{"compound": "LaSc2Si4", "space_group": "Immm", "method": "r2SCAN", "energy above the convex hull [meV per atom]": 35, "cohesive energy Ec [eV atom⁻¹]": 5.14, "density of states at the Fermi energy [per eV per atom]": 0.41, "unenhanced Sommerfeld coefficient γ [mJ/(mol K²)]": 6.72, "mass per unit volume [g/cm3]": 4.12}
{"compound": "CsAmS₄", "space_group": "P4/nbm, No. 125", "method": "r2SCAN+rVV10", "energy above the convex hull [meV per atom]": 13, "cohesive energy Ec [eV atom⁻¹]": 3.92, "density of states at the Fermi energy [per eV per atom]": 0.48, "unenhanced Sommerfeld coefficient γ [mJ/(mol K²)]": 6.84, "mass per unit volume [g/cm3]": 5.39, "energy of formation including the spin-orbit interaction [eV atom⁻¹]": -1.318}
{"compound": "Pd9Au2In", "space_group": "P4/mmm", "method": "r2SCAN", "energy above the convex hull [meV per atom]": 10, "cohesive energy Ec [eV atom⁻¹]": 4.05, "density of states at the Fermi energy [per eV per atom]": 0.96, "unenhanced Sommerfeld coefficient γ [mJ/(mol K²)]": 27.2, "mass per unit volume [g/cm3]": 12.96, "energy of formation including the spin-orbit interaction [eV atom⁻¹]": -0.211}
{"compound": "RuZn", "space_group": "P4/nmm, No. 129", "method": "r2SCAN", "energy above the convex hull [meV per atom]": 44, "cohesive energy Ec [eV atom⁻¹]": 3.96, "density of states at the Fermi energy [per eV per atom]": 0.37, "unenhanced Sommerfeld coefficient γ [mJ/(mol K²)]": 1.76, "mass per unit volume [g/cm3]": 10.23}
{"compound": "PrCu₂Si₂", "space_group": "I4/mmm, No. 139", "method": "r2SCAN", "energy above the convex hull [meV per atom]": 0.0, "density of states at the Fermi energy [per eV per atom]": 0.24, "unenhanced Sommerfeld coefficient γ [mJ/(mol K²)]": 2.85, "mass per unit volume [g/cm3]": 6.49, "observed": "Sommerfeld coefficient 225 mJ/(mol K²)"}
{"compound": "Pd₇Se₄", "space_group": "P2₁2₁2, No. 18", "method": "r2SCAN", "energy above the convex hull [meV per atom]": 0.0, "cohesive energy Ec [eV atom⁻¹]": 3.83, "density of states at the Fermi energy [per eV per atom]": 0.44, "unenhanced Sommerfeld coefficient γ [mJ/(mol K²)]": 11.4, "mass per unit volume [g/cm3]": 9.12, "observed": "density 9.39 g/cm³ (annealed at 405 C)"}
{"compound": "CaSc₃Au₄", "space_group": "R3̄m, No. 166", "method": "r2SCAN", "energy above the convex hull [meV per atom]": 35, "cohesive energy Ec [eV atom⁻¹]": 4.31, "density of states at the Fermi energy [per eV per atom]": 0.53, "unenhanced Sommerfeld coefficient γ [mJ/(mol K²)]": 10.08, "mass per unit volume [g/cm3]": 9.84, "energy of formation including the spin-orbit interaction [eV atom⁻¹]": -0.855}
{"compound": "Sn₃SbTe₄", "space_group": "I4/mmm, No. 139", "method": "r2SCAN+rVV10", "energy above the convex hull [meV per atom]": 56, "cohesive energy Ec [eV atom⁻¹]": 3.09, "density of states at the Fermi energy [per eV per atom]": 0.32, "unenhanced Sommerfeld coefficient γ [mJ/(mol K²)]": 6.08, "mass per unit volume [g/cm3]": 6.52, "energy of formation including the spin-orbit interaction [eV atom⁻¹]": -0.174}
{"compound": "Sc₃Ga₂Al₄", "space_group": "C2/m, No. 12", "method": "r2SCAN", "energy above the convex hull [meV per atom]": 33, "cohesive energy Ec [eV atom⁻¹]": 4.12, "density of states at the Fermi energy [per eV per atom]": 0.38, "unenhanced Sommerfeld coefficient γ [mJ/(mol K²)]": 7.92, "mass per unit volume [g/cm3]": 3.94}
{"compound": "Zr3RuS6", "space_group": "R-3", "method": "r2SCAN", "energy above the convex hull [meV per atom]": 67, "cohesive energy Ec [eV atom⁻¹]": 5.66, "density of states at the Fermi energy [per eV per atom]": 0.44, "unenhanced Sommerfeld coefficient γ [mJ/(mol K²)]": 10.4, "mass per unit volume [g/cm3]": 4.84}
{"compound": "Tl₂CrI₆", "space_group": "Fm3̄m, No. 225", "method": "r2SCAN+U+rVV10", "energy above the convex hull [meV per atom]": 74, "density of states at the Fermi energy [per eV per atom]": 0.54, "unenhanced Sommerfeld coefficient γ [mJ/(mol K²)]": 11.43, "mass per unit volume [g/cm3]": 6.21, "energy of formation including the spin-orbit interaction [eV atom⁻¹]": -0.465}
{"compound": "Pd₂Cu₅Ag₂", "space_group": "C2/m, No. 12", "method": "r2SCAN", "energy above the convex hull [meV per atom]": 64, "cohesive energy Ec [eV atom⁻¹]": 3.74, "density of states at the Fermi energy [per eV per atom]": 0.28, "unenhanced Sommerfeld coefficient γ [mJ/(mol K²)]": 5.94, "mass per unit volume [g/cm3]": 10.17}
{"compound": "Ag5Al2", "space_group": "Immm", "method": "r2SCAN", "energy above the convex hull [meV per atom]": 53, "cohesive energy Ec [eV atom⁻¹]": 3.08, "density of states at the Fermi energy [per eV per atom]": 0.28, "unenhanced Sommerfeld coefficient γ [mJ/(mol K²)]": 4.55, "mass per unit volume [g/cm3]": 8.44}
{"compound": "ZrRh₅In₂", "space_group": "I4/mmm, No. 139", "method": "r2SCAN", "energy above the convex hull [meV per atom]": 88, "cohesive energy Ec [eV atom⁻¹]": 5.25, "density of states at the Fermi energy [per eV per atom]": 0.68, "unenhanced Sommerfeld coefficient γ [mJ/(mol K²)]": 12.72, "mass per unit volume [g/cm3]": 10.92}
{"compound": "ZrIr3B4", "space_group": "P63/m", "method": "r2SCAN", "energy above the convex hull [meV per atom]": 4, "cohesive energy Ec [eV atom⁻¹]": 7.05, "density of states at the Fermi energy [per eV per atom]": 0.32, "unenhanced Sommerfeld coefficient γ [mJ/(mol K²)]": 6.08, "mass per unit volume [g/cm3]": 13.44, "energy of formation including the spin-orbit interaction [eV atom⁻¹]": -0.555}
{"compound": "Y3In3Al", "space_group": "C2/m", "method": "r2SCAN", "energy above the convex hull [meV per atom]": 30, "cohesive energy Ec [eV atom⁻¹]": 3.89, "density of states at the Fermi energy [per eV per atom]": 0.53, "unenhanced Sommerfeld coefficient γ [mJ/(mol K²)]": 8.75, "mass per unit volume [g/cm3]": 5.80}
{"compound": "Mn₂CrGe", "space_group": "F4̄3m, No. 216", "method": "r2SCAN", "energy above the convex hull [meV per atom]": 85, "cohesive energy Ec [eV atom⁻¹]": 3.51, "density of states at the Fermi energy [per eV per atom]": 0.45, "unenhanced Sommerfeld coefficient γ [mJ/(mol K²)]": 4.28, "mass per unit volume [g/cm3]": 6.66}
{"compound": "Mo₃P", "space_group": "I4̄2m, No. 121", "method": "r2SCAN", "energy above the convex hull [meV per atom]": 0.0, "cohesive energy Ec [eV atom⁻¹]": 5.43, "density of states at the Fermi energy [per eV per atom]": 0.70, "unenhanced Sommerfeld coefficient γ [mJ/(mol K²)]": 6.64, "mass per unit volume [g/cm3]": 9.16, "observed": "Sommerfeld coefficient 10.32 mJ/(mol K²) (by heat capacity, on a polycrystal), density 9.14 g/cm³ (tetragonal)"}
{"compound": "Hf₄RhPd", "space_group": "Cmmm, No. 65", "method": "r2SCAN", "energy above the convex hull [meV per atom]": 0.0, "cohesive energy Ec [eV atom⁻¹]": 6.41, "density of states at the Fermi energy [per eV per atom]": 0.59, "unenhanced Sommerfeld coefficient γ [mJ/(mol K²)]": 8.40, "mass per unit volume [g/cm3]": 13.51, "energy of formation including the spin-orbit interaction [eV atom⁻¹]": -0.581}
{"compound": "ZrMoSi", "space_group": "Pnma", "method": "r2SCAN", "energy above the convex hull [meV per atom]": 0.0, "cohesive energy Ec [eV atom⁻¹]": 6.09, "density of states at the Fermi energy [per eV per atom]": 0.42, "unenhanced Sommerfeld coefficient γ [mJ/(mol K²)]": 2.94, "mass per unit volume [g/cm3]": 7.07}
{"compound": "Sc5Cu4In", "space_group": "P4/mmm", "method": "r2SCAN", "energy above the convex hull [meV per atom]": 14, "cohesive energy Ec [eV atom⁻¹]": 4.14, "density of states at the Fermi energy [per eV per atom]": 0.66, "unenhanced Sommerfeld coefficient γ [mJ/(mol K²)]": 15.5, "mass per unit volume [g/cm3]": 5.47}
{"compound": "Pt₆In₂H", "space_group": "Fm3̄m, No. 225", "method": "r2SCAN", "energy above the convex hull [meV per atom]": 21, "cohesive energy Ec [eV atom⁻¹]": 4.94, "density of states at the Fermi energy [per eV per atom]": 0.52, "unenhanced Sommerfeld coefficient γ [mJ/(mol K²)]": 10.98, "mass per unit volume [g/cm3]": 17.59, "energy of formation including the spin-orbit interaction [eV atom⁻¹]": -0.328}
{"compound": "V12NiSn3", "space_group": "Pmmm", "method": "r2SCAN", "energy above the convex hull [meV per atom]": 57, "cohesive energy Ec [eV atom⁻¹]": 4.50, "density of states at the Fermi energy [per eV per atom]": 0.91, "unenhanced Sommerfeld coefficient γ [mJ/(mol K²)]": 34.4, "mass per unit volume [g/cm3]": 7.15, "energy of formation including the spin-orbit interaction [eV atom⁻¹]": -0.096}
{"compound": "ZnAlCr₄S₈", "space_group": "F4̄3m, No. 216", "method": "r2SCAN", "energy above the convex hull [meV per atom]": 20, "cohesive energy Ec [eV atom⁻¹]": 4.12, "density of states at the Fermi energy [per eV per atom]": 0.31, "unenhanced Sommerfeld coefficient γ [mJ/(mol K²)]": 10.4, "mass per unit volume [g/cm3]": 3.69}